Table 9. Ionization potential of some elements
Element	IE (eV)
Bi	7.29
Y	6.22
Pd	8.34
K	4.34